Simulation summary

Crystal	Symmetry	System	expt.	Functional	Remark	Result
LuRuGe	Pnma	-	-	r2SCAN	-	shortest Ru–Ge bond length 2.50 angstrom; shortest Lu–Ru bond length 2.89 angstrom
Fe$_{2}$CoGa$_{5}$	P4/mmm	double counting: fixed, bands: pbesol, kelvin: 600	-	PBEsol+DMFT at 600 K with a fixed double counting	-	minimum of the magnetic-ion character at the VBM and at the CBM (DMFT, 0 if gapless or if the gap is set by a wide band) 0.00 %
Ca$_{3}$Sn	Pm$\bar{3}$m	-	-	HSE06 with spin-orbit coupling	-	momentum-space separation Δk of the Weyl nodes nearest the Fermi energy from HSE06 0.00 Å⁻¹; log10 of the conduction electron concentration in cm⁻³ at 300 K (HSE06) 18.7
LiGdCl4	I41/a	-	-	an estimate of Ce³⁺'s light (PBEsol ΔSCF and a learned potential's force constants)	-	estimated Stokes shift of the Ce³⁺ emission 0.13 eV; est. emission FWHM per band (Ce³⁺ doublet, 300 K) 140 meV
AgCuF$_{3}$	Pbam	-	-	r2SCAN+U	-	mean atomic volume 12.5 Å3/atom
SiS2	P21/c	-	-	r2SCAN+rVV10	-	E$_{exf}$ 15.0 meV/Å²; energy per atom required to isolate a layer from the bulk 59 meV per atom; monolayer ionization energy 6.71 eV; monolayer electron affinity 2.87 eV
LiSrAs	P4/nmm	-	LiSrAs (Pnma): volume 23.13 Å³/atom (295 K, diffraction)	SOGGA	-	mean atomic volume 22.6 Å3/atom
NiTi$_{2}$(PO$_{4}$)$_{3}$	R$\bar{3}$c	-	-	r2SCAN+U	-	per-atom electron population of the occupied Ni(3d) states 8.2; mean energy of the filled nickel 3d states measured from the valence band edge -5.63 eV; per-atom electron population of the occupied Ti(3d) states 2.0; mean energy of the filled titanium 3d states measured from the valence band edge -5.24 eV; per-atom electron population of the occupied P(3p) states 1.0; mean energy of the filled phosphorus 3p states measured from the valence band edge -8.01 eV
PbGeF6	R-3	-	-	r2SCAN	-	E$_{hull}$ 20 meV per atom; atomization energy per atom 4.16 eV per atom; mass density 5.53 g cm⁻³; spin-orbit-corrected formation energy per atom -2.615 eV per atom
Hf7AuC5	Cmcm	-	-	r2SCAN	-	shortest Hf–C bond length 2.21 angstrom; shortest Hf–Au bond length 2.70 angstrom
Ga6P2As3Sb	P3m1	-	-	HISS	-	calculated electronic band gap 0.62 eV
Sc2O2ClBr	P4mm	-	-	PBEsol	doubtful	orientationally averaged effective hole mass (harmonic average) 0.934 mₑ